First-principles data

Formula	Symmetry	Case	Method	Remark	Result	experimental value
CaFeP	#129	-	r²SCAN+rVV10	-	principal EFG component V_zz at the P site 2.69 ×10²¹ V/m²; EFG asymmetry parameter η at the P site 0.00	-
AuInSr	#187	-	r²SCAN	-	Au–In nearest-neighbor distance 2.79 Å; Sr–Au nearest-neighbor distance 3.46 Å	-
Be2KLiSb2	#164	-	PET-OMAD-S+D3(BJ) (machine-learned potential)	-	heat of formation -0.25 eV per atom	-
GeHfNi	#62	(001) surface, top layer Ni, then Ge	r²SCAN	-	directionally averaged tensile surface stress 1.9 N/m	-
α-SrSiO3	C2/c	Sr vacancy, site 4c at 0.25 0.25 0, in the growth that favours it most	r²SCAN with HSE06 band edges	further charges may be stable	formation energy ΔE_f with the Fermi level at the center of the bandgap 1.99 eV	-
Cs2PaUO6	Fm-3m	-	r²SCAN	-	splitting between the top valence band and the next same-spin band 1.36 eV; energy offset to the valence-band maximum of the other spin channel 1.34 eV	-
Cl3FeRb	#221	-	SCAN+rVV10	-	largest on-site spin moment 3.491 μ_B	Cl3FeRb (P63/mmc): ordered moment = 2 μB (for Fe, 1.6 K, neutron powder diffraction)
ScMg14Ag	P4/mmm	-	r²SCAN	-	bare intraband plasma frequency ħω_p 4.19 eV; minimum unscreened ħω_p over polarizations 4.10 eV; lowest bulk plasmon energy 11.00 eV; plasmonic figure of merit −ε′/ε″ at 633 nm 1.6; solar-weighted absorptance of an optically thick sample 17 %; visible light transmittance of a 10 nm film 21 %	-